Calculated properties

Zr3Te4S2 [P3m1]
functional: r²SCAN+rVV10
density of electronic states at εF: 0.12 per eV per atom

Y3VO6 [Cmc21], at 300 K
functional: r²SCAN+U
cubic-to-harmonic force ratio in percent at classical thermal displacements: 15
four-phonon percentage of the total scattering rate of heat-carrying phonons: 4
100 × κC/(κP + κC): 11

Pr8B7Cl7 [P-1]
functional: r2SCAN
Pr 5d contribution to N(EF) in states per eV per Pr atom: 0.50
B 2p contribution to N(EF) in states per eV per B atom: 0.098
Cl 3p contribution to N(EF) in states per eV per Cl atom: 0.026

α-strontium metasilicate
functional: PBEsol
cell volume per atom: 14.8 Å³ per atom
experimental value: volume = 14.92 Å³/atom (293 K, diffraction)

Au3Sn [No. 59]
functional: PBEsol
electronic DOS in a window of about ±0.2 eV centered on the Fermi energy: 0.258 states/eV per atom

Ga5P3As2 [Imm2], neutral Ga vacancy (next to 3 As and 1 P), 50-atom cell, from the pure elements
functional: HSE06
remark: doubtful: it includes the strain energy of another functional's geometry
formation enthalpy: 4.61 eV

amorphous Al0.36B0.31Mg0.17Zr0.16O1.323N0.115
functional: r²SCAN with HSE06's shift
remark: a learned potential made the glass
calculated Tauc bandgap Eg: 5.04 eV
n(633 nm): 1.760

epsilon-hafnium dihydride [No. 139]
functional: PBEsol with spin–orbit coupling
superconducting Tc for a Coulomb pseudopotential of 0.10: 0.00 K
superconducting Tc for a Coulomb pseudopotential of 0.16: 0.00 K

FeNi2B [Pnma]
functional: PET-OMat-S (machine-learned potential)
formation energy per atom: -0.21 eV/atom

MgHg2Zn3Se6 [No. 156]
functional: PBEsol
cell volume per atom: 25.1 Å³ per atom

In2Al3N5 [R3m], at 20 GPa
functional: PBEsol
lowest q = 0 optical phonon frequency ν_opt (minus sign if imaginary): 50.00 cm-1

Bi4As3 [No. 166], point defect Pb_Bi (3-fold site), 1 in 16
functional: LDA
substitution energy E_sub: -0.19 eV